First-principles data

r2SCAN run on ThPtGa (P-62m) finished: energy above hull = 0.0 meV/atom, cohesive energy = 5.96 eV/atom, states at Fermi level = 0.35 per eV per atom, unenhanced Sommerfeld coefficient = 2.43 mJ/(mol K²), density = 12.94 g/cm³, formation energy with spin-orbit coupling = -1.141 eV/atom
r2SCAN run on Er5Pd2In4 (Pbam) finished: energy above hull = 0.0 meV/atom, states at Fermi level = 0.56 per eV per atom, unenhanced Sommerfeld coefficient = 14.4 mJ/(mol K²), density = 9.68 g/cm³
r2SCAN run on Sc3Zr (P63/mmc) finished: energy above hull = 36 meV/atom, cohesive energy = 4.41 eV/atom, states at Fermi level = 1.17 per eV per atom, unenhanced Sommerfeld coefficient = 11.04 mJ/(mol K²), density = 3.86 g/cm³
r2SCAN run on Bi12NbO20 (I23) finished: vibrational entropy (50 K) = 145 J/(mol K), vibrational entropy (100 K) = 363 J/(mol K), vibrational entropy (200 K) = 713 J/(mol K), vibrational entropy (298 K) = 974 J/(mol K), vibrational entropy (600 K) = 1498 J/(mol K), vibrational entropy (1000 K) = 1907 J/(mol K)
r²SCAN+rVV10 run on amorphous As46Se54 (remark: a learned potential made the glass) finished: vibrational entropy at 300 K = 5.00 k_B per atom, zero-point energy = 26.4 meV/atom
r2SCAN run on In3Sn2 (Immm) finished: cohesive energy = 2.65 eV/atom, states at Fermi level = 0.47 per eV per atom, unenhanced Sommerfeld coefficient = 5.55 mJ/(mol K²), density = 7.19 g/cm³, formation energy with spin-orbit coupling = 0.092 eV/atom
r2SCAN run on LaYBC2 (I4mm) finished: energy above hull = 54 meV/atom, cohesive energy = 6.36 eV/atom, states at Fermi level = 0.31 per eV per atom, unenhanced Sommerfeld coefficient = 3.70 mJ/(mol K²), density = 5.47 g/cm³
a learned potential, quasi-harmonic to first order, at constant pressure, without any electrons' part, on a structure that the potential relaxed and DFT didn't run on MgWN2 (R3m) finished: heat capacity at constant pressure at 300 K by a learned potential = 68.8 J/(mol K)
r2SCAN run on Ti4TaBi2 (I4/mcm) finished: energy above hull = 137 meV/atom, cohesive energy = 4.54 eV/atom, states at Fermi level = 0.72 per eV per atom, unenhanced Sommerfeld coefficient = 11.90 mJ/(mol K²), density = 8.77 g/cm³, formation energy with spin-orbit coupling = -0.059 eV/atom
PET-OMat, by thermodynamic integration run on Pa2Ni9P (Pmmm) finished: melting point by a universal potential = 1142 K, heat of fusion by a universal potential = 169 kJ/mol, change of volume on melting by a universal potential = 2.5 %
r2SCAN run on Y3RhIr2Zn3 (P-62m) finished: energy above hull = 7 meV/atom, cohesive energy = 4.80 eV/atom, states at Fermi level = 0.43 per eV per atom, unenhanced Sommerfeld coefficient = 9.09 mJ/(mol K²), density = 9.32 g/cm³, formation energy with spin-orbit coupling = -0.728 eV/atom
r²SCAN+U run on Cu3Mn3O8 (R-3m) finished: energy above hull = 26 meV/atom, states at Fermi level = 0.39 per eV per atom, unenhanced Sommerfeld coefficient = 12.9 mJ/(mol K²), density = 5.59 g/cm³
r2SCAN run on In8Ga6Sn (R-3) finished: cohesive energy = 2.56 eV/atom, states at Fermi level = 0.45 per eV per atom, unenhanced Sommerfeld coefficient = 15.9 mJ/(mol K²), density = 6.75 g/cm³, formation energy with spin-orbit coupling = 0.073 eV/atom
self-consistent phonons (a learned potential corrected by r²SCAN+rVV10, on DFT's structure as the potential relaxed it when warm) run on AlS (R3m) finished: vibrational entropy at 600 K by SCPH in a potential corrected to r2SCAN = 77.6 J/(mol K), vibrational free energy at 600 K by SCPH in a potential corrected to r2SCAN = -78.3 meV per atom, volume at 600 K by SCPH in a potential corrected to r2SCAN = 22.30 Å³ per atom, anharmonicity σ at 600 K by SCPH in a potential corrected to r2SCAN+rVV10 = 0.274
r²SCAN+rVV10 run on ordered Ba0.5Sr0.5As (P-62m) finished: isochoric heat capacity (50 K) = 23.4 J/(mol K), isochoric heat capacity (100 K) = 39.4 J/(mol K), isochoric heat capacity (200 K) = 46.8 J/(mol K), isochoric heat capacity (298 K) = 48.4 J/(mol K), isochoric heat capacity (600 K) = 49.6 J/(mol K), isochoric heat capacity (1000 K) = 49.8 J/(mol K)
PBEsol run on MgSiO3 ilmenite finished: mean linear thermal expansion coefficient at 300 K = 6.563 10⁻⁶/K, thermal expansion coefficient across the c axis at 300 K = 5.620 10⁻⁶/K, thermal expansion coefficient along the c axis at 300 K = 8.450 10⁻⁶/K, mean Grüneisen parameter at 300 K = 1.308, heat capacity at constant pressure at 300 K = 80.50 J/(mol K), entropy at 298.15 K = 54.70 J/(mol K); vs measured: linear thermal expansion coefficient = 8.13 10⁻⁶/K (298 to 876 K, X-ray cell volumes), linear thermal expansion coefficient = 10 10⁻⁶/K (ilmenite, along c, 298 to 876 K), heat capacity = 78 J/(mol K) (ilmenite, 300 K), standard entropy = 53.7 J/(mol K) (298.15 K, thermal relaxation calorimetry); MgSiO3 (Pbca): Grüneisen parameter = 1.05 (single crystal, 295 K)
PBEsol+DMFT run on Y2CoNiSe6 (R-3) finished: electronic heat capacity coefficient γ = 21.15 mJ/(mol K²)
r2SCAN run on CaB12H12 (C2/c) finished: vibrational entropy (50 K) = 20 J/(mol K), vibrational entropy (100 K) = 50 J/(mol K), vibrational entropy (200 K) = 108 J/(mol K), vibrational entropy (298 K) = 175 J/(mol K), vibrational entropy (600 K) = 398 J/(mol K), vibrational entropy (1000 K) = 632 J/(mol K)
r²SCAN+DMFT at 600 K with a fixed double counting, paramagnetic run on B20 CoSi, double counting: fixed, bands: r2scan, kelvin: 600 finished: paramagnet's gap by DMFT = 0.0 eV, mass enhancement by DMFT = 1.30, electronic heat capacity coefficient γ by DMFT, per formula unit = 0.9 mJ/(mol K²), paramagnet's largest lasting local moment along one axis by DMFT = 0.10 μB; vs measured: CoSi (P213): Sommerfeld coefficient = 1 mJ/(mol K²) (at a low temperature, from the heat capacity, on a single crystal)
PBEsol+DMFT run on NbAl3 (Pm-3m) finished: electronic heat capacity coefficient γ = 5.548 mJ/(mol K²)
r²SCAN+U run on LaMoO4 (Cmcm) finished: vibrational entropy (50 K) = 12.0 J/(mol K), vibrational entropy (100 K) = 38.4 J/(mol K), vibrational entropy (200 K) = 91.8 J/(mol K), vibrational entropy (298 K) = 134.4 J/(mol K), vibrational entropy (600 K) = 225.0 J/(mol K), vibrational entropy (1000 K) = 298.2 J/(mol K)
r2SCAN run on NiRh6Ga (C2/m) finished: energy above hull = 44 meV/atom, cohesive energy = 5.18 eV/atom, states at Fermi level = 0.90 per eV per atom, unenhanced Sommerfeld coefficient = 17.04 mJ/(mol K²), density = 11.55 g/cm³
r2SCAN run on AuF3 (R-3c) finished: isochoric heat capacity (50 K) = 26.8 J/(mol K), isochoric heat capacity (100 K) = 55.6 J/(mol K), isochoric heat capacity (200 K) = 80.4 J/(mol K), isochoric heat capacity (298 K) = 89.6 J/(mol K), isochoric heat capacity (600 K) = 96.8 J/(mol K), isochoric heat capacity (1000 K) = 98.8 J/(mol K); vs measured: AuF3 (P6122): heat capacity = 21.82 cal/(mol K) (298 K)
PET-OMAD-S (machine-learned potential) run on B2AsP (P-4m2) finished: mean linear thermal expansion coefficient at 300 K = 3.410 10⁻⁶/K, mean Grüneisen parameter at 300 K = 0.688, heat capacity at constant pressure at 300 K = 65.36 J/(mol K), entropy at 298.15 K = 54.56 J/(mol K)